- Hf2GaSi (P21/m): r2SCAN colour CIELAB (L*) 75, colour CIELAB (a*) -1, colour CIELAB (b*) 1, colour CIELAB (C*) 2
- Y₂Ni₂Se (R3̄m): HSE06 calculated band gap 0.00 eV
- Tb4GaSbS9 (Aea2): vdW-DF-cx volume 21.4 Å³ per atom; vs experimental value: volume = 21.94 Å³/atom (293 K, diffraction)
- LiAg₃Pd₃O₈ (C2/m): r2SCAN calculated least direct gap 0.16 eV
- SrCu2Zn3 (Cmcm): r2SCAN nearest neighbours (Cu–Zn) 2.47 Å, nearest neighbours (Sr–Zn) 3.20 Å
- normal spinel Mg₂TiO₄ (Fd3̄m), V_O defect: DD-RSH-CAM transition level above valence band (+2/+1) 3.28 eV, transition level below conduction band (+2/+1) 5.03 eV, transition level above valence band (+1/0) 5.49 eV, transition level below conduction band (+1/0) 2.82 eV, transition level above valence band (0/-1) 6.71 eV
- Sc₂InAl₂N₅ (C2/m), -1% isotropic strain within the (001) plane: HSE06 calculated smallest direct gap 3.265 eV
- Zr₂Cd₃ (I4/mmm): PBEsol magnetic moment 0.00 μB per atom
- polar orthorhombic HfO₂ (Pca2₁), Sr_Hf-Y_Hf associate: HSE06 (remark: the host may rearrange around Sr_Hf(+1)) binding energy (positive if they attract) (Sr_Hf(+1) + Y_Hf(-1) → Sr_Hf–Y_Hf(0)) 0.37 eV
- In₃WO₇ (P1): r2SCAN+U electrons per atom (filled shells, In 5s) 0.6, band centre from the valence band top (filled shells, In 5s) -5.97 eV, electrons per atom (filled shells, In 5p) 0.7, band centre from the valence band top (filled shells, In 5p) -4.41 eV, electrons per atom (filled shells, W 5d) 3.1, band centre from the valence band top (filled shells, W 5d) -4.79 eV
- P21/c As2Se3(010) on Fm-3m PbSe(110): r2SCAN+rVV10 work of separation 0.383 J/m², shortest distance across 3.41 Å, interface dipole -0.178 eV
- NaLaCoWO₆ (P2₁): r2SCAN+U shear modulus 61.5 GPa, Young's modulus 161 GPa, Poisson ratio 0.31, density 6.86 g/cm³, hydrostatic bulk modulus 139 GPa, universal anisotropy index 0.04
- LaBiCu₂O₂S₂ (P4mm), Hᵢ defect: HSE06 transition level above valence band (+1/0) 1.42 eV, transition level below conduction band (+1/0) 0.00 eV
- CsLiSnBr₄Cl₂ (C2): rSCAN (remark: doubtful: it includes the strain energy of another functional's geometry) formation energy -1.48 eV per atom
- SnSe0.25Te0.75 (Pnma), random alloy: HSE06 gaps to the conduction edge at other points (near k = (0, 0.3, 0.24)) 0.98 eV, gaps to the conduction edge at other points (near k = (0, 0.32, 0)) 0.99 eV, gaps to the conduction edge at other points (near k = (0, 0.22, 0)) 1.06 eV
- Mg₃ZnO₄ (Cm), hole carriers: HSE06 + spin-orbit coupling Seebeck coefficient at 600 K (doping 1e+18 per cm³) 786 μV/K, Seebeck coefficient at 600 K (doping 1e+19 per cm³) 588 μV/K, Seebeck coefficient at 600 K (doping 1e+20 per cm³) 392 μV/K, Seebeck coefficient at 600 K (doping 1e+21 per cm³) 209 μV/K
- Ag₂HBr₄ (P1̄): r2SCAN+rVV10 volume 25.0 Å³ per atom
- C₂₀H₁₇F₅N₂O₂ (P1): r2SCAN+rVV10 elastic constant (C44) 8.3 GPa, elastic constant (C55) 9.4 GPa, elastic constant (C66) 3.6 GPa, elastic constant (C14) 1.2 GPa, elastic constant (C15) 2.4 GPa, elastic constant (C16) 0.6 GPa
- CsAlCl₄ (Pnma), conduction electrons: HSE06 + spin-orbit coupling highest power factor over relaxation time (300 K) 2.7 ×10¹⁰ W/(m K² s), highest power factor over relaxation time (600 K) 7.4 ×10¹⁰ W/(m K² s), highest power factor over relaxation time (900 K) 13 ×10¹⁰ W/(m K² s)
- MoFeRhPt (I-4m2): r2SCAN plasma frequency 4.67 eV, rms Fermi velocity 4.73 ×10⁵ m/s, resistivity times mean free path 11.8 ×10⁻¹⁶ Ω m², lowest plasma frequency 4.67 eV, highest plasma frequency 4.69 eV, resistivity times mean free path along best axis 11.4 ×10⁻¹⁶ Ω m²
- HfMo₅Ga₂ (P4̄m2), at the lattice parameters of HfCr₅Ga₂: HSE06 (remark: doubtful) density of states within about 0.2 eV of the Fermi level 0.381 states/eV per atom
- TiRhCoSn (F4̄3m): PBEsol (remark: not the ground state) elastic constant C12 178.2 GPa, elastic constant C44 90.84 GPa, largest spin moment on one atom 1.279 μB, Poisson's ratio (Hill average) 0.391
- MnZrSnO₆ (P4₂nm): r2SCAN+U highest phonon frequency 778 cm-1, mean phonon frequency 385 cm-1, Debye temperature of the mean phonon frequency 739 K, widest phonon gap 24 cm-1, zero point energy 71.7 meV/atom, isochoric specific heat at 298 K 0.460 J/(g K)
- Mg₃Ni₆Si₂ (Im3̄m): r2SCAN colour CIELAB (L*) 81, colour CIELAB (a*) 2, colour CIELAB (b*) 2, colour CIELAB (C*) 3